Simulation summary

According to GGA-PBEsol, InAl2N3 (Cc) (-1.5% (010) biaxial strain) has a me* of 0.24 m_e. According to rev-vdW-DF2, Sc2Ge2Te5 (P-3m1) (uniaxial strain ∥ [0001]: -2.4%) has a harmonic average of the effective mass of holes over crystal directions of 0.430 m_e, an elastic strain energy of 2.614 meV per atom and a σ (uniaxial, tension positive) of -1.212 GPa. At the GGA-PBEsol level, α-quartz SiO2 (P3121) (remark: without LO-TO splitting) shows an ω_max(Γ) of 1140 cm-1. When it is measured, the highest zone-centre phonon is 1157 cm⁻¹ (1.5 K, infrared reflectivity fit). At the r2SCAN+rVV10 level, CdSb2O4 (C2/m) shows a me* of 0.77 m_e. According to r2SCAN+U, LiMn2FeO6 (R3) has a V/N of 9.4 Å3/atom. According to AMSET (r2SCAN's bands fitted to HSE06's, with spin-orbit coupling), beryllium aluminate (BeAl2O4) (Pnma) (temperature: 300, bands: hse06, carriers: holes, doping: 19) has a hole mobility at room temperature (AMSET) of 37 cm² V⁻¹ s⁻¹, an AMSET hole mobility along the second-best axis at room temperature of 16 cm² V⁻¹ s⁻¹, a relative contribution of polar optical phonons to hole scattering in the pure crystal at room temperature of 87 %, a hole mobility at p = 10¹⁹ cm⁻³ and 300 K (AMSET) of 16 cm² V⁻¹ s⁻¹, a hole conductivity σp from AMSET (10¹⁹ holes/cm³, 300 K) of 25 S/cm and an AMSET thermopower at room temperature for 10¹⁹ cm⁻³ hole doping of 380 μV/K. At the r²SCAN level, potassium thiocyanate (KSCN) (Pmn21) shows a V/N of 24.7 Å3/atom. In experiments on KSCN (Pbcm), the volume is 20.93 Å³/atom (diffraction). According to PBE+D3(BJ), a two-dimensional structure of Hg2PI (R3m) (2L) has a cleaving energy of 0.30 J/m2. According to r2SCAN+rVV10, TlHg2SbTe4 (C2) has a V/N of 34.0 Å3/atom. At the PET-OMAD-S (machine-learned potential) level, a two-dimensional structure of PdTaNbSe6 (Cm) (1 ML) (remark: doubtful: it includes the strain energy of another functional's geometry) shows a heat of formation of -0.71 eV atom⁻¹. At the MS2 level, rock salt barium selenide (-1.5% (001) biaxial strain) shows a V/N of 35.4 Å3/atom. In experiments on unstrained BaSe (Fm-3m), the volume is 35.94 Å³/atom (diffraction). According to r²SCAN, LiTaS3 (R3c) has an average effective mass of the heavier carrier of 0.84 m_e. According to GGA-PBEsol, rutile tin dioxide (P42/mnm) (-1.5% (001) biaxial strain) (remark: without LO-TO splitting) has an ω_max(Γ) of 758 cm-1. Experiment gives unstrained SnO2 (rutile, P42/mnm) a highest zone-centre phonon of 779.2 cm⁻¹ (powder, Raman). At the r2SCAN+rVV10 level, Au2O(PO4) (P-1) shows a theoretical band gap volume deformation potential of -0.16 eV, a pressure coefficient of the energy gap (dE_g/dp) of 8.5 meV per GPa and a theoretical hydrostatic deformation potential of the lowest direct gap (dE_g^dir/dlnV) of 0.00 eV. According to r²SCAN, Mn3AlN (Pm-3m) has a maximum magnetic moment on an individual atom of 2.90 μB, a magnetization of 0.00 T, a magnitude of the spin polarization at the Fermi level of 0.0 % and an energetic preference for ferromagnetism over the lowest-lying alternative ordering of -69 meV per magnetic atom. According to r2SCAN+rVV10, Cs2K2AuBi (P-6m2) has a modulus of rigidity (G) of 8 GPa and a modulus of elasticity in tension of 20 GPa. According to r2SCAN with independent particles and HSE06's gap, at 532 nm, silver aluminate (AgAlO2) (I-42d) (gap: HSE06, wavelength: 532, thickness: 500) has a real part of the refractive index at 532 nm (provided the direct gap exceeds the photon energy) of 1.96 and a birefringence at 532 nm (if below the direct band gap) of 0.015. At the r2SCAN+U level, LiNiF2 (C2/m) shows a ρ of 4.13 g/cm3. According to r²SCAN, LaRhTe (F-43m) has a ρ of 8.00 g/cm3, an E_compound − E_competing phases of 23 meV per atom and a cohesive energy of 5.14 eV atom⁻¹. At the r²SCAN level, GdAg4In2 (I4/mmm) shows a maximum magnetic moment on an individual atom of 7.17 μB, a magnetization of 0.00 T, a magnitude of the spin polarization at the Fermi level of 0.0 % and an energetic preference for ferromagnetism over the lowest-lying alternative ordering of -8 meV per magnetic atom. According to r²SCAN, Ca3RhPt2Cd3 (P-62m) has a heat of formation of -0.68 eV atom⁻¹. According to PBE+D3(BJ), a two-dimensional structure of gold(I) bromide (AuBr) (P42/ncm) (3L) has a cleaving energy of 0.31 J/m2. At the r²SCAN level, Fe6GaGe (P4/mmm) shows a net magnetization of 1.85 μB/atom. According to r²SCAN, Li2CaAs2 (I4/mmm) has a heat of formation of -0.94 eV atom⁻¹. According to r²SCAN, KNaCa2Cl6 (R3) has a V/N of 28.2 Å3/atom. According to rev-vdW-DF2, a two-dimensional structure of tungsten ditelluride (WTe2) has an IP of 4.91 eV. According to GGA-PBEsol, Ta2PtAl5 (P4/mmm) has a single-crystal elastic constant C33 of 224.8 GPa, a single-crystal elastic constant C44 of 56.87 GPa, a Poisson's ratio νH in the Hill approximation of 0.319, an aggregate compressional wave velocity VP of 5.082 km s⁻¹, a shear sound speed (polycrystalline) of 2.623 km s⁻¹ and a Debye temperature from elastic wave velocities of 348.9 K. At the SevenNet-l3i5 (machine-learned potential) level, a (010)-oriented surface of tantalum pentoxide (Ta2O5) (Cmmm) (13.0-Å-thick slab) shows a surface energy per unit area of 0.66 J/m2. At the r2SCAN+rVV10 level, strontium nitride hydride (Sr2NH) (R-3m) shows an orientation-averaged dn/dp of 15.55 10⁻³ per GPa, a max. stress optical coefficient (SOC) of 13 per TPa, a max. AOFM for longitudinal acoustic waves of 22.76 10⁻¹⁵ s³/kg and a maximum Brillouin figure of merit n⁷p²/(ρv) of 718 10⁻⁹ m² s/kg. At the LDA level, PbSn (R-3m) (-3% (10-10) biaxial strain) shows a lowest zone-center optical phonon frequency (negative if imaginary) of 33.39 cm-1. At the HSE06 level, K3BAs2 (C2/c) shows a theoretical energy gap of 2.11 eV. According to LDA, H in Ta-doped W (20000 ppm Ta, 500 °C) has a migration energy barrier of 0.152 eV, a binding energy of the trap of 0.0925 eV, a log10(D_app [m²/s]) of -8.052 and a common logarithm of the permeability in mol/(m s √Pa) of -12.85.